| Formula | Space group | System | experiment | Method | Average volume per atom [Å³ per atom] |
|---|---|---|---|---|---|
| LaRuGe2 | Pnma | - | - | r²SCAN | 21 |
| AlWSe4 | C2/m, monoclinic | - | - | r²SCAN | 22 |
| TiCu4Se4 | I-42m, tetragonal | - | - | r²SCAN | 20 |
| FeB-type TiSi | Pnma | - | - | vdW-DF-cx | 15 |
| Bi2Tl3Cl9 | P321, trigonal | - | - | r²SCAN+rVV10 | 31 |
| Y6C2OS3 | C2/m, monoclinic | - | - | r²SCAN | 18 |
| Ca2PI | R-3m, rhombohedral | - | volume 29.75 Å³/atom (diffraction) | r²SCAN+rVV10 | 29 |
| SnY15Si16 | Cmm2, orthorhombic | - | - | r²SCAN | 22 |
| C22H24S2 | P-1 | at 1.5 GPa | C22H24S2 (P-1) at ambient pressure: volume 9.79 Å³/atom (300 K, diffraction) | rVV10 | 8 |
| ZnPt6Mo | P4/mmm, tetragonal | - | - | MACE-MPA-0 (machine-learned potential) | 15 |
| HfP2S6 | Fdd2, orthorhombic | - | - | r²SCAN | 28 |
| AlFeH3 | Cmcm, orthorhombic | - | - | r²SCAN+rVV10 | 7 |
| GaTlCl6 | R-3, rhombohedral | - | - | r²SCAN | 24 |
| CuPt-ordered GaInP2 | R3m, rhombohedral | - | - | r²SCAN+rVV10 | 23 |
| Al2Zn3SeS5 | Cm, monoclinic | - | - | HSE06 | 22 |
| Co4MgGe6 | I-42m, tetragonal | - | - | PBEsol | 14 |
| Ga3Ba2Ge5 | P-4m2, tetragonal | - | - | r²SCAN | 23 |
| Ti2MnFeNi2Al2 | P-4m2 | - | - | MACE-MPA-0 (machine-learned potential) | 12 |
| Zn7S3SeTe3 | R3m | - | - | PBEsol | 23 |
| Y3NdS6 | P2_1/m, monoclinic | - | - | r²SCAN | 24 |
| polydymite (trinickel tetrasulfide) | - | at 8 GPa | Ni3S4 (Fd-3m) at ambient pressure: volume 16.05 Å³/atom (diffraction) | r²SCAN | 14 |
| Al4Li4Si3Ge | P-43m, cubic | - | - | PET-OMAD-S (machine-learned potential) | 17 |
| InAg2Gd | P4/mmm, tetragonal | ordering with P4/mmm symmetry, 67% of pairs unlike | InAg2Gd (Fm-3m): volume 21.12 Å³/atom (diffraction) | PET-OMat-S (machine-learned potential) | 23 |
| Ge3S5Te | P31m | - | - | r²SCAN+rVV10 | 21 |
| Ti4GeP6O24 | R3, rhombohedral | - | - | r²SCAN+U | 13 |
| Bi4Pt11Sc2 | Amm2, orthorhombic | - | - | r²SCAN | 20 |
| Ti3PbO7 | P2_1/m, monoclinic | - | - | r²SCAN | 12 |
| Ba3ZrHf2O9 | P4/mmm | at 3 GPa | - | PBEsol | 14 |
| V2WTiGe2 | P4mm, tetragonal | - | - | HSE06 | 14 |
| C22H19NOSe | P1 | - | volume 10.32 Å³/atom (100 K, diffraction) | HSE06+D3(BJ) | 10 |
| TiHf2N | Immm, orthorhombic | - | - | r²SCAN | 16 |
| Pd5Rh | P4/mmm, tetragonal | (100) in-plane biaxial strain of -1% | - | rev-vdW-DF2 | 15 |